Zr3Ba2S8 (C2/m) by hybrid DFT (HSE06) → calculated band gap 2.40 eV
SnRhTiLi (F-43m), on the lattice of LiZrRhSn by DFT (PBEsol) → calculated band gap 0.95 eV
Ta2Bi4O11 (P-1) by an optimally tuned hybrid with spin-orbit coupling → calculated band gap 3.90 eV
Co3Se4O10Cl2 (C2/m) by hybrid DFT (HSE06) → calculated band gap 4.24 eV
InAl4P4Sb (R3m), +3% biaxial strain in the (0001) plane, other dimensions held by hybrid DFT (HSE06) → calculated band gap 1.23 eV
Na4OCNI3 (Pnma) by hybrid DFT (HSE06) → calculated band gap 4.52 eV
Be4CdS2Se3 (R3m) by hybrid DFT (HSE06) → calculated band gap 3.15 eV
ordered W0.5Mo0.5Se2 (P-6m2) by GW (G₀W₀@r²SCAN) → calculated band gap 1.34 eV; vs lab value: W0.5Mo0.5Se2 (monolayer, P63/mmc): optical gap 1.57 eV (monolayer, 300 K, photoluminescence)
LaAl3(BO3)4 (R32) by hybrid DFT (HSE06) → calculated band gap 7.13 eV
SnAlCaN3 (Pmc21) by hybrid DFT (HSE06) → calculated band gap 2.60 eV
low-temperature trivanadium pentoxide by hybrid DFT (HSE06) → calculated band gap 1.68 eV; vs lab value: optical gap 0.62 eV (semiconducting low-temperature phase, single crystal, 296 K, direct-transition plot, approximate, reflectance)
ordered Sr0.75Ca0.25O (Pm-3m), +1% uniaxial strain along [001], other dimensions held by DFT (r2SCAN) → calculated band gap 3.77 eV
3R-gallium(II) selenide, +2% uniaxial strain along [1-100], other dimensions held by HSE06+D3 → calculated band gap 1.68 eV; vs lab value: unstrained GaSe (R3m): band gap 2.0 eV
CdI2-type vanadium(IV) telluride, +1% uniaxial strain along [0001] by HSEsol → calculated band gap 0.00 eV
RhCuK2Cl6 (Fm-3m) by hybrid DFT (HSE06) → calculated band gap 1.46 eV
AgPtMg2 (Pmmm) by hybrid DFT (HSE06) → calculated band gap 0.00 eV